| crystal | space group | functional | theoretical minimum vertical band gap in the presence of SOC [eV] | expt. |
|---|---|---|---|---|
| Cs2RbSn2I7 | I4/mmm | r²SCAN+rVV10 | 0.62 | - |
| K₂ZnTe₂ | Ibam, No. 72 | r²SCAN+rVV10 | 2.32 | band gap = 3.0 eV (powder, optical) |
| KSnAs | P6₃mc, No. 186 | r²SCAN+rVV10 | 0.72 | - |
| Sr3AgBiO6 | R-3c | r2SCAN meta-GGA | 1.72 | - |
| La₂SnO₅ | Pnma, No. 62 | r2SCAN meta-GGA | 3.50 | - |
| scandium(III) telluride | R3̄, No. 148 | r²SCAN+rVV10 | 0.30 | - |
| Na₃Y₃HfSe₈ | R3̄m, No. 166 | r²SCAN+rVV10 | 1.69 | - |
| lithium hexafluoroplatinate(IV) | P4₂/mnm, No. 136 | r2SCAN meta-GGA | 2.96 | - |